Q: What does PBEsol + spin-orbit coupling give for C40 TaSi2?
A: The superconducting gap Δ is 0.066 meV, the London penetration depth λL is 67 nm, the coherence length is 980 nm, the electronic heat capacity coefficient renormalised by electron-phonon coupling is 3.5 mJ/(K² mol of formula units), the N(EF) for both spins is 0.36 per eV per atom and the ħω_p is 3.5 eV.
Measurements on it find a Sommerfeld coefficient of 3.21 mJ/(mol K²) (low-temperature specific heat) and a plasma energy of 2.7 eV (optical).

Task: estimate the PBEsol + spin-orbit coupling result for Au2Bi [Fd-3m].
Answer: superconducting gap Δ 0.10 meV, London penetration depth λL 64 nm, coherence length 930 nm, electronic heat capacity coefficient renormalised by electron-phonon coupling 2.6 mJ/(K² mol of formula units), N(EF) for both spins 0.23 per eV per atom and ħω_p 3.9 eV
Measurements on it find a Sommerfeld coefficient of 2.301 mJ/(mol K²) (by low-temperature heat capacity, on a single crystal).